Calculated properties

Q: What does DFT-r2SCAN give for KNdGeS4 (space group P21)?
A: The refractive index with the optical electric field at polar angle 3° from the z-axis and azimuthal angle 0° from the x-axis is 1.962, the refractive index nb (E ∥ b) is 2.192 and the refractive index with the optical electric field at polar angle 87° from the z-axis and azimuthal angle 180° from the x-axis is 2.248.

Task: estimate the DFT-r2SCAN result for α-eucryptite (LiAlSiO4) (space group R3).
Answer: ordinary refractive index 1.572 and refractive index nc (E ∥ c) 1.584
Experiment gives it a refractive index of 1.572 (for visible light polarised in the basal plane) and a refractive index of 1.586 (for visible light polarised along c).

Q: What does DFT-r2SCAN give for potassium manganese chromium oxide (K3MnCrO8) (space group R3m, no. 160)?
A: The ordinary refractive index is 1.698 and the refractive index nc (E ∥ c) is 1.841.

Task: estimate the DFT-r2SCAN result for Nd2(C3H2O6)3·6H2O (space group R32, no. 155).
Answer: ordinary refractive index 1.550 and refractive index nc (E ∥ c) 1.518

Task: estimate the DFT-r2SCAN result for beryllium phosphide (BeP2) (space group P41212, no. 92).
Answer: ordinary refractive index 2.944 and refractive index nc (E ∥ c) 2.835

Q: What does DFT-r2SCAN give for CdS (space group R3m)?
A: The ordinary refractive index is 2.325 and the refractive index nc (E ∥ c) is 2.335.
As measured, CdS (P63mc) has a refractive index of 2.5 (at 589.3 nm, in the basal plane). As measured, CdS (hexagonal, P63mc) has a refractive index of 2.529 (at 589 nm, along c, 298 K).

Q: What does DFT-r2SCAN give for barium magnesium bismuth antimonide (Ba2MgBiSb) (space group Cmc21, no. 36)?
A: The na is 3.116, the refractive index nb (E ∥ b) is 3.013 and the refractive index nc (E ∥ c) is 3.051.

Task: estimate the DFT-r2SCAN result for tungsten molybdenum selenide (WMo2Se6) (space group P3m1, no. 156).
Answer: ordinary refractive index 3.867 and refractive index nc (E ∥ c) 2.388

Q: What does DFT-r2SCAN give for calcium lanthanum vanadium nitride (Ca2LaVN4) (space group Pmn21, no. 31)?
A: The na is 2.495, the refractive index nb (E ∥ b) is 2.330 and the refractive index nc (E ∥ c) is 2.405.

Q: What does DFT-r2SCAN give for yttrium aluminum selenide (Y3AlSe6) (space group Cmc21, no. 36)?
A: The na is 2.606, the refractive index nb (E ∥ b) is 2.546 and the refractive index nc (E ∥ c) is 2.577.

Q: What does DFT-r2SCAN give for Al5P3Se3 (space group Pmm2, no. 25)?
A: The na is 2.526, the refractive index nb (E ∥ b) is 2.526 and the refractive index nc (E ∥ c) is 2.523.

Task: estimate the DFT-r2SCAN result for kappa-Al2O3.
Answer: na 1.744, refractive index nb (E ∥ b) 1.740 and refractive index nc (E ∥ c) 1.734
Experimentally, Al2O3 (corundum, R-3c) has a refractive index of 1.762 (single crystal, at 589 nm, along c, ruby). Experimentally, Al2O3 (sapphire, R-3c) has a refractive index of 1.76 (single crystal, at 1000 nm, in the basal plane).

Q: What does DFT-r2SCAN give for Sr(OH)2·H2O (space group Pmc21, no. 26)?
A: The na is 1.638, the refractive index nb (E ∥ b) is 1.615 and the refractive index nc (E ∥ c) is 1.591.

Q: What does DFT-r2SCAN give for CaBi2ZrO6 (space group R3)?
A: The ordinary refractive index is 2.273 and the refractive index nc (E ∥ c) is 2.206.

Task: estimate the r2SCAN and r2SCAN+rVV10 result for magnesium cadmium selenide (Mg4CdSe5) (space group P3m1, no. 156).
Answer: ordinary refractive index 2.141 and refractive index nc (E ∥ c) 2.149

Q: What does DFT-r2SCAN give for InSbSe (space group Pm, no. 6)?
A: The refractive index with the optical electric field at polar angle 82° from the z-axis and azimuthal angle 0° from the x-axis is 2.598, the refractive index with the optical electric field at polar angle 8° from the z-axis and azimuthal angle 180° from the x-axis is 2.762 and the refractive index nb (E ∥ b) is 3.002.

Q: What does DFT-r2SCAN give for La3CuSiS7 (space group P63, no. 173)?
A: The ordinary refractive index is 2.567 and the refractive index nc (E ∥ c) is 2.511.

Q: What does DFT-r2SCAN give for KCa2(HPO4)(H2PO4)3·2H2O (space group P1, no. 1)?
A: The refractive index with the optical electric field at polar angle 65° from the z-axis and azimuthal angle −108° from the x-axis is 1.533, the refractive index with the optical electric field at polar angle 45° from the z-axis and azimuthal angle 134° from the x-axis is 1.545 and the refractive index with the optical electric field at polar angle 55° from the z-axis and azimuthal angle 1° from the x-axis is 1.556.

Q: What does DFT-r2SCAN give for 8H-SiC (space group P63mc, no. 186)?
A: The ordinary refractive index is 2.557 and the refractive index nc (E ∥ c) is 2.588.
Experiment gives SiC (6H, P63mc) a refractive index of 2.68 (at 620 nm, along c, 293 K). Experiment gives SiC (phase not stated) a refractive index of 2.68 (at 496 nm, in the basal plane).

Task: estimate the DFT-r2SCAN result for Ti2Ru3Sb2 (space group R3m).
Answer: ordinary refractive index 4.975 and refractive index nc (E ∥ c) 4.900

Q: What does r2SCAN and r2SCAN+rVV10 give for W3MoSe6S2 (space group P3m1, no. 156)?
A: The ordinary refractive index is 3.821 and the refractive index nc (E ∥ c) is 2.490.

Task: estimate the r2SCAN and r2SCAN+rVV10 result for aluminum bismuth antimonide (Al2BiSb) (space group I-42d, no. 122).
Answer: ordinary refractive index 3.465 and refractive index nc (E ∥ c) 3.465

Q: What does DFT-r2SCAN give for MgZnF4 (space group Pnc2)?
A: The na is 1.484, the refractive index nb (E ∥ b) is 1.473 and the refractive index nc (E ∥ c) is 1.482.
In experiments on MgZnF4 (phase not stated), the refractive index is 1.4 (single crystal, at 589 nm, in the basal plane) and the refractive index is 1.41 (single crystal, at 589 nm, along c).

Task: estimate the r2SCAN and r2SCAN+rVV10 result for silver gallium tin telluride (AgGaSnTe4) (space group I-4, no. 82).
Answer: ordinary refractive index 3.226 and refractive index nc (E ∥ c) 3.291